Crystal; Symmetry; System; Theory; Remark; Result; expt.
Ca2Al2O5; Ima2; -; hybrid DFT (HSE06); -; calculated electronic band gap 5.3 eV; -
Ba4SrTe5; R-3m; electrons; r2SCAN with spin–orbit coupling; -; max. power factor/τ (Seebeck magnitude ≥ 100 μV/K, T = 900 K) 38 ×10¹⁰ W/(m K² s); -
cubic RhSbTe; P213; -; DFT (r2SCAN); -; "one-dimensional r.m.s. amplitude of vibration of rhodium atoms at 298 K 0.061 Å; one-dimensional r.m.s. amplitude of vibration of antimony atoms at 298 K 0.066 Å; one-dimensional r.m.s. amplitude of vibration of tellurium atoms at 298 K 0.065 Å"; -
tetragonal CaNiCuSi2; I-4m2; neutral interstitial N, 25-atom cell; HISS; -; DOS near EF (about ±0.4 eV) 0.287 states/eV per atom; -
Pd(111) on ZnGa2O4(001) (spinel type); -; -; r2SCAN+rVV10; -; interface distance d_int 1.73 Å; -
tetragonal Bi7Ga16TaS32; I4; -; r2SCANh; -; volume 25 Å³/atom; -
Fe6CoPt; P4/mmm; -; DFT (r2SCAN); metallic, and in good metals electrons carry most of the heat; "ratio of bulk to shear moduli (K/G) 2.12; speed of sound (longitudinal) 5.69 km s⁻¹; S-wave velocity VS 3.06 km s⁻¹; average elastic wave velocity vm 3.42 km s⁻¹; ΘD 442 K; minimal lattice thermal conductivity (k_min) 1.2 W/mK"; -
rhombohedral SrCaTeSe; R3m; F dopant on a Te site; r2SCAN+rVV10 with HSE06 band edges; -; luminescence band width at room temperature for capture of a hole by the defect with charge 0 0.46 eV; -
Ga3Al3N5As; P3m1; neutral F interstitial, 48-atom cell; hybrid DFT (HSE06); -; DOS near EF (about ±0.4 eV) 0.049 states/eV per atom; -
bulk 2H-molybdenum(IV) sulfide; -; Fe_i migration, charge state 0, unpaired electrons: 2; RPA+ on r2SCAN's orbitals; "By the program's test, r2SCAN's top is a crossing of two electronic states, and not a smooth saddle; In r2SCAN, at the highest saddle, 1.0 electrons are in levels that lie above the host's conduction edge or under 0.15 eV below it, so they may be the host's, and the defect may not hold this charge there; r2SCAN's gap at that k-point is only 0.30 eV in one structure, and the RPA is unsure at small gaps; this method missed its lab check"; migration energy barrier Em within the (0 0 1) plane 0.51 eV; -
hexagonal Gd5Sn3; P63/mcm; -; DFT (r2SCAN); -; "bare plasma frequency ωpl 1.64 eV; Fermi velocity vF (rms) 3.43 ×10⁵ m/s; ρ0 × λ 65.9 ×10⁻¹⁶ Ω m²; lowest Drude plasma frequency 1.00 eV; maximum plasma frequency 2.47 eV; ρ0λ along the best axis 30.7 ×10⁻¹⁶ Ω m²"; -
tetragonal Sr2IrO4 (distrontium iridium tetroxide); I4/mmm; -; DFT (r2SCAN); -; Ir local moment 0.42 μB; Sr2IrO4 (I41/acd): ordered moment 0.208 μB (for Ir, at 4 K, by neutron diffraction, on a single crystal)
tetragonal As2O3 (diarsenic trioxide); P42/n; -; r2SCAN+rVV10; -; "energy above hull (E_hull) 43 meV atom⁻¹; cohesive energy 4.19 eV atom⁻¹; volumetric mass density 3.85 g/cm³"; "As2O3 (arsenolite (cubic), Fd-3m): density 3.851 g/cm³ (323 K); As2O3 (phase not stated): cohesive energy 4.16 eV per atom (heats of formation)"
monoclinic Sr2SnTe2S2; P21/m; -; r2SCAN with spin–orbit coupling; The undoped crystal's own electrons and holes change the coefficient by 10 μV/K or more up to 10¹⁸ per cm³ at 600 K and up to 10¹⁹ at 900 K, and the second set's often at heavier doping and lower temperature too. Those values, of which some even have their sign reversed, hang on the gap, and on giving electrons and holes the same relaxation time. r2SCAN usually makes a gap too narrow. HSE06 gives these bands a gap of 0.87 eV; "thermopower of the undoped material at room temperature assuming DOS-proportional scattering -196 uV/K; thermopower of the undoped material at 600 K assuming DOS-proportional scattering -186 uV/K; thermopower of the undoped material at 900 K assuming DOS-proportional scattering -176 uV/K"; -
tetragonal Ti2VGe2; P4/mbm; neutral Ti on the Ge site, 30-atom cell; r2SCAN+D3(BJ)-ATM+SOC; -; DOS near EF (about ±0.4 eV) 0.657 states/eV per atom; -
Y3Fe5O12; Ia-3d; -; DFT (PBEsol); -; "elastic constant C33 252 GPa; elastic constant C44 68.1 GPa; elastic constant C66 68.1 GPa"; C44 76.4 GPa (garnet, single crystal, 300 K)